crystal	symmetry	case	theory	result	lab value
Ni2 Sc1 Ti1	No. 123	(110) surface plane, 8.5-Å-thick slab	GGA-PBEsol	workfunction 3.66 eV	-
H3 La3 O8 V1	No. 11	-	r2SCAN+U	shear modulus 41.5 GPa; E 109 GPa; Poisson's ratio (μ) 0.31; density 5.27 g/cm3; bulk modulus B 94.3 GPa; Ranganathan–Ostoja-Starzewski anisotropy index 0.43	-
interface of ZnTe0.6875S0.3125 with ZnTe (substrate: InP(001))	-	-	HSE06 + SOC	ΔEc (ZnTe relative to ZnTe0.6875S0.3125) 0.575 eV; ΔEv (ZnTe0.6875S0.3125 relative to ZnTe) -0.306 eV; theoretical bandgap of ZnTe0.6875S0.3125 1.75 eV; theoretical bandgap of ZnTe 2.02 eV	-
vanadium(III) fluoride (VF3)	No. 14	-	r2SCAN+U	mean atomic volume 12.4 A^3/atom	VF3 (R-3c): volume = 12.95 Å³/atom (diffraction)
KSrFe2I8	P1	-	r2SCAN+U+rVV10	size of the Sr NMR quadrupolar coupling CQ 22.2 MHz; Sr NQR frequency ν_NQR (highest line) 3.59 MHz	-
monoclinic calcium carbide-III	-	holes	r2SCAN + SOC	Seebeck coefficient at 600 K and a carrier concentration of 1e+18 cm⁻³ 819 μV/K; Seebeck coefficient at 600 K and a carrier concentration of 1e+19 cm⁻³ 620 μV/K; Seebeck coefficient at 600 K and a carrier concentration of 1e+20 cm⁻³ 422 μV/K; Seebeck coefficient at 600 K and a carrier concentration of 1e+21 cm⁻³ 227 μV/K	-
B1 Rh6 Zn2	No. 225	-	r²SCAN	Fermi-level DOS projected onto Rh 4d orbitals (per eV per Rh atom) 0.85; Fermi-level DOS projected onto Zn 3d orbitals (per eV per Zn atom) 0.028; Fermi-level DOS projected onto B 2p orbitals (per eV per B atom) 0.14	-
Mg2InTi3S8	R-3m	-	r²SCAN	Mg–S nearest-neighbor distance 2.42 Å; Ti–S nearest-neighbor distance 2.50 Å; In–S nearest-neighbor distance 2.62 Å	-
Cd1 Cs1 La1 Te3	No. 63	holes	HSE06 + SOC	Seebeck coefficient at 300 K and a carrier concentration of 1e+18 cm⁻³ 456 μV/K; Seebeck coefficient at 300 K and a carrier concentration of 1e+19 cm⁻³ 266 μV/K; Seebeck coefficient at 300 K and a carrier concentration of 1e+20 cm⁻³ 124 μV/K; Seebeck coefficient at 300 K and a carrier concentration of 1e+21 cm⁻³ 36 μV/K	-
stannite-type Ag2ZnGeS4	-	-	HSEsol	theoretical energy band gap 1.62 eV	band gap = 2.5 eV (tetragonal)
Mg30NiMnO32	P4/mmm	-	r2SCAN+U	electron effective mass m* 35.00 mₑ	-
C4H6F4Li2N2O11S4	No. 2	-	HSE06	theoretical energy band gap 5.30 eV	-
Sr2Pd5Sn3	Ibam	-	r²SCAN	Fermi-level DOS projected onto Sr 4d orbitals (per eV per Sr atom) 0.33; Fermi-level DOS projected onto Pd 4d orbitals (per eV per Pd atom) 0.21; Fermi-level DOS projected onto Sn 5s orbitals (per eV per Sn atom) 0.042; Fermi-level DOS projected onto Sn 5p orbitals (per eV per Sn atom) 0.54	-
Cu2 Mg1 S3 Se1 Si1	No. 8	substitutional Li on the Mg site, Δμ at the growth limit of lowest defect ΔHf	r2SCAN with HSE06 band edges	formation energy at the VBM for charge state 0 0.76 eV; formation energy at the VBM for charge state -1 0.93 eV	-
TmMo6Se8 Chevrel phase	-	-	r²SCAN	density of states at the Fermi level 0.49 per eV per atom	-
Ga1 In1 S3	No. 36	-	r2SCAN+rVV10 with HSE06 band edges	p-type pinning energy E_pin(p) − E_VBM 0.61 eV; n-type pinning energy below the conduction band minimum -0.15 eV	-